Calculated properties

Task: estimate the PBE+D3 result for bunsenite (nickel oxide) (remark: D3 may have made this false; without LO-TO splitting).
Answer: ω_max(Γ) 345 1/cm
In experiments on it, the highest zone-centre phonon is 399 cm⁻¹ (at room temperature, by infrared reflectivity, on a single crystal).

Q: What does r2SCAN meta-GGA give for Y6GaP2S3 (space group C2/m)?
A: The bulk modulus K is 84 GPa.

Q: What does r2SCAN meta-GGA give for the calcium copper fluoride CaCuF5 (space group #15)?
A: The magnetic moment per atom is 0.00 μB per atom.

Q: What does r2SCAN meta-GGA give for TaNb (space group P21/m)?
A: The elastic stiffness constant C44 is 45.5 GPa, the elastic stiffness constant C55 is 55.0 GPa, the elastic stiffness constant C66 is 51.4 GPa, the elastic stiffness constant C15 is -0.4 GPa, the elastic stiffness constant C25 is 5.6 GPa and the elastic stiffness constant C35 is -6.4 GPa.

Q: What does r2SCAN-L give for GeSi9Sn2 (space group #156) (+2.4% uniaxial strain along [0001], other dimensions held)?
A: The electronic density of states near the Fermi level (within about 0.4 eV) is 0.127 states/eV per atom, the E_strain is 7.324 meV per atom and the uniaxial stress (tension positive) is 4.200 GPa.

Q: What does HSE06 hybrid DFT give for Al_In in a-In–O (40 at.% In and 60 at.% O) (remark: this method failed its lab check; a learned potential made the glass)?
A: The std. dev. of the +1/0 charge transition level (above VBM, over sites) is 0.24 eV.

Task: estimate the HSE06 hybrid DFT result for IrPS (space group #198).
Answer: calculated energy gap 2.68 eV

Q: What does r2SCAN meta-GGA give for GeNaO3Rb (space group #33)?
A: The energy offset between the first and second valence bands is 0.00 eV.

Task: estimate the r2SCAN with HSE06 band edges result for S on F's site in BaGa(BO3)F2 (space group P63/m) (in the growth that favours it most) (remark: further charges may be stable).
Answer: energy of formation for net charge 0 with the electron chemical potential at the VBM 2.91 eV and energy of formation for net charge -1 with the electron chemical potential at the VBM 6.00 eV

Q: What does r2SCAN+rVV10 give for AgAuIn2S4 (space group I-42m)?
A: The principal component of the electric field gradient at the sulfur site is -7.10 ×10²¹ V/m², the η of the EFG at S is 0.49, the abs(CQ) for S is 11.9 MHz and the highest NQR transition frequency for S is 6.19 MHz.

Task: estimate the PET-OMAD-S (machine-learned potential) result for B2NP (space group P3m1) (+3% biaxial strain in the (10-10) plane, other dimensions held).
Answer: lowest optical phonon frequency at Γ (imaginary shown as negative) 265.0 1/cm

Q: What does r2SCAN+rVV10 with HSE06 band edges give for a half-Heusler DyNiSb(110)/rhombohedral double perovskite Ba2BiSbO6(10-14) junction (remark: 4f levels left out)?
A: The barrier height for holes going from DyNiSb to Ba2BiSbO6 is 2.30 eV and the barrier height for electrons going from Ba2BiSbO6 to DyNiSb is 0.0257 eV.

Task: estimate the r2SCAN meta-GGA result for amorphous SiO2/largely crystalline HfO2 with a mixed oxide layer of 75% B and 25% Sn (remark: a learned potential made the glass).
Answer: threshold voltage shift ΔVth -0.013 V, additional thickness 2.352 Å and (E − E_crystalline oxide) per cation 0.332 eV

Task: estimate the r2SCAN with spin–orbit coupling result for the cesium scandium fluoride CsScF4 (space group #63).
Answer: spin splitting ΔEVB 0.00 meV, linear-in-k valence-band spin-splitting parameter 0.00 eV Å, CB spin splitting 0.00 meV and conduction band spin splitting parameter αc 0.00 eV Å

Q: What does HSE06 hybrid DFT give for the lanthanum chromium sulfide La3CrS6 (space group #58)?
A: The calculated smallest direct gap is 1.19 eV.

Task: estimate the r2SCAN meta-GGA result for Ba2LaCu3O7 (space group Pmmm).
Answer: principal component of the electric field gradient at the barium site -10.0 ×10²¹ V/m², η of the EFG at Ba 0.72, abs(CQ) for Ba 57.3 MHz, highest NQR transition frequency for Ba 31.0 MHz, principal component of the electric field gradient at the lanthanum site -12.9 ×10²¹ V/m² and η of the EFG at La 0.19